When BiSn2Te4 (Fdd2, orthorhombic) is calculated with hybrid DFT (HSE06), the calculated band gap is 0.00 eV.
We ran hybrid DFT (HSE06) on FePbTeO6 (P-31c, trigonal) and found that its calculated band gap is 2.03 eV.
We ran r2SCAN+U on Li2SrUCl8 (Cmmm, orthorhombic) and found that its calculated band gap is 1.93 eV.
When Cd3ZnS3Te (P3m1, trigonal) (uniaxial [11-20] strain of +2%) is calculated with CAM-B3LYP, the calculated band gap is 3.10 eV.
When MgCo (P4/mmm) is calculated with HSEsol, the calculated band gap is 0.00 eV.
When YInO3 (Ibca) is calculated with hybrid DFT (HSE06), the calculated band gap is 3.62 eV. In the lab, YInO3 (P63cm) shows a band gap of 3.8 eV (powder, diffuse reflectance edge).
When Tl2ZnI4 (P2_1, monoclinic) is calculated with hybrid DFT (HSE06), the calculated band gap is 3.55 eV.
We ran r2SCANh on KTiOF3 (Ama2, orthorhombic) and found that its calculated band gap is 5.30 eV.